First-principles data

Formula  Space group  System  Functional  Remark  Result  experimental value
IrWO6  P21/c  at 600 K  DFT-r2SCAN  metallic, and in good metals electrons carry most of the heat; the lattice part leaves out scattering by electrons, so may be too high  phononic part of the thermal conductivity for heat flow along the crystallographic a axis 6.3 W/m-K; LTC along the b-axis 6.7 W/m-K; lattice thermal conductivity along [001] 7.1 W/m-K  -
monoclinic BaMn$_{2}$O$_{4}$  #11  T/K = 600  r2SCAN+U  -  lattice thermal conductivity 3.1 W/m-K; κ$_{L}$ (isotopically pure) 3.1 W/m-K; lattice thermal conductivity κ$_{L}$ for 100 nm grains 2.8 W/m-K; lattice thermal diffusivity 1.1 mm²/s; constant-volume heat capacity 2.79 MJ/(m³ K); heat-capacity-weighted anharmonic phonon linewidth as a percentage of frequency 5.9  -
MgZn3O4  Pmn21  at 600 K  DFT-r2SCAN  -  phononic part of the thermal conductivity for heat flow along the crystallographic a axis 11 W/m-K; LTC along the b-axis 11 W/m-K; lattice thermal conductivity along [001] 13 W/m-K  -
orthorhombic BiIn$_{2}$O$_{8}$Ta  #65  T/K = 300  DFT-r2SCAN  -  phononic part of the thermal conductivity for heat flow along the crystallographic a axis 12 W/m-K; LTC along the b-axis 8.5 W/m-K; lattice thermal conductivity along [001] 16 W/m-K  -
monoclinic AsAuSe  #8  T/K = 600  r2SCAN+rVV10  metallic, and in good metals electrons carry most of the heat; the lattice part leaves out scattering by electrons, so may be too high  lattice thermal conductivity 4.6 W/m-K; κ$_{L}$ (isotopically pure) 4.6 W/m-K; lattice thermal conductivity κ$_{L}$ for 100 nm grains 3.4 W/m-K; lattice thermal diffusivity 2.5 mm²/s; constant-volume heat capacity 1.83 MJ/(m³ K); heat-capacity-weighted anharmonic phonon linewidth as a percentage of frequency 2.0  -
L10 MnGa  P4/mmm  at 600 K  DFT-r2SCAN  metallic, and in good metals electrons carry most of the heat; by PBEsol, their part is 37 W/(m K) at 300 K; the lattice part leaves out scattering by electrons, so may be too high  lattice thermal conductivity 6.4 W/m-K; κ$_{L}$ (isotopically pure) 6.5 W/m-K; lattice thermal conductivity κ$_{L}$ for 100 nm grains 5.7 W/m-K; lattice thermal diffusivity 2.2 mm²/s; constant-volume heat capacity 2.89 MJ/(m³ K); heat-capacity-weighted anharmonic phonon linewidth as a percentage of frequency 2.3  -
orthorhombic CaPSbSrZn  #36  T/K = 300  r2SCAN+rVV10  -  phononic part of the thermal conductivity for heat flow along the crystallographic a axis 2.8 W/m-K; LTC along the b-axis 1.2 W/m-K; lattice thermal conductivity along [001] 1.5 W/m-K  -
cubic GeSi$_{7}$  #215  T/K = 300  DFT-r2SCAN  -  lattice thermal conductivity 69 W/m-K; κ$_{L}$ (isotopically pure) 76 W/m-K; lattice thermal conductivity κ$_{L}$ for 100 nm grains 22 W/m-K; lattice thermal diffusivity 42 mm²/s; constant-volume heat capacity 1.64 MJ/(m³ K); heat-capacity-weighted anharmonic phonon linewidth as a percentage of frequency 0.30  -
Li2WO3(TeO3)  P21/c  at 300 K  DFT-r2SCAN  -  lattice thermal conductivity 2.1 W/m-K; κ$_{L}$ (isotopically pure) 2.1 W/m-K; lattice thermal conductivity κ$_{L}$ for 100 nm grains 1.7 W/m-K; lattice thermal diffusivity 0.83 mm²/s; constant-volume heat capacity 2.54 MJ/(m³ K); heat-capacity-weighted anharmonic phonon linewidth as a percentage of frequency 4.5  -
tetragonal FeO$_{6}$ScTe  #102  T/K = 600  r2SCAN+U  -  lattice thermal conductivity 6.8 W/m-K; κ$_{L}$ (isotopically pure) 6.9 W/m-K; lattice thermal conductivity κ$_{L}$ for 100 nm grains 5.0 W/m-K; lattice thermal diffusivity 2.0 mm²/s; constant-volume heat capacity 3.35 MJ/(m³ K); heat-capacity-weighted anharmonic phonon linewidth as a percentage of frequency 3.1  -
Mg9Si5  P63/m  at 600 K  DFT-r2SCAN  -  phononic part of the thermal conductivity for heat flow along the crystallographic a axis 1.5 W/m-K; LTC along the b-axis 1.5 W/m-K; lattice thermal conductivity along [001] 1.5 W/m-K  -
rhombohedral gallium monotelluride  #166  T/K = 300  r2SCAN+rVV10  -  phononic part of the thermal conductivity for heat flow along the crystallographic a axis 14 W/m-K; LTC along the b-axis 14 W/m-K; lattice thermal conductivity along [001] 1.6 W/m-K  GaTe (C2/m): thermal conductivity 8 W/(m K) (single crystal, 300 K, laser flash)